Compound; Symmetry; System; Functional; Atomic volume [Å3/atom]; measured
Sc2AuIn; P4/mmm; -; r2SCAN+SOC; 21; -
Cd4Al6O12Te; I-43m; -; r²SCAN; 16; -
Sc6PtAs2; P-62m; -; r²SCAN; 20; -
rhombohedral ordered HgSe0.75Te0.25; R3m, #160; under biaxial strain of +2.4% in the (11-20) plane; r²SCAN; 32; -
trigonal ordered MoS0.5Te1.5; P3m1, #156; under biaxial strain of +1% in the (0001) plane; rev-vdW-DF2; 24; -
La3Pt4Al4; Immm; -; r²SCAN; 21; -
tetragonal Zr3Co2Au; P4/mmm, #123; -; LDA; 16; -
rhombohedral Na2ScInCl6; R3, #146; -; PET-OMat-S (machine-learned potential); 28; -
3R-Ta2CS2; R-3m, #166; -; r2SCAN+rVV10; 16; -
tetragonal Ca2ZnGa4Al3; P-4m2, #115; -; r²SCAN; 20; -
perovskite KCuF3; I4/mcm; -; revPBE+D3; 14; volume = 13.48 Å³/atom (diffraction)
cubic K2HfIrO6; Fm-3m, #225; -; r²SCAN; 13; -